First-principles data

1. half-Heusler SnNiTi: PBEsol atomic volume 17 Å^3/atom; vs expt.: volume 17.44 Å³/atom (diffraction)
2. trigonal AuCuPd2 (No. 156): PBEsol atomic volume 15 Å^3/atom
3. monoclinic K3WO7P (No. 12): r2SCAN atomic volume 15 Å^3/atom
4. monoclinic AuLiF4 (No. 12): r2SCAN atomic volume 13 Å^3/atom; vs expt.: AuLiF4 (C2/c): volume 12.22 Å³/atom (diffraction)
5. D022 Al3Nb, -1% uniaxial deformation along [110]: PBE atomic volume 16 Å^3/atom
6. rhombohedral Sb (No. 166), at 1 GPa: PET-MAD-S 1.6 (machine-learned potential) atomic volume 31 Å^3/atom; vs expt.: Sb (R-3m) at ambient pressure: volume 30.21 Å³/atom (299 K, diffraction)
7. tetragonal Ti3Co (No. 123): PET-OMat-S (machine-learned potential) atomic volume 15 Å^3/atom
8. GaP: PBEsol atomic volume 20 Å^3/atom; vs expt.: volume 20.24 Å³/atom (diffraction)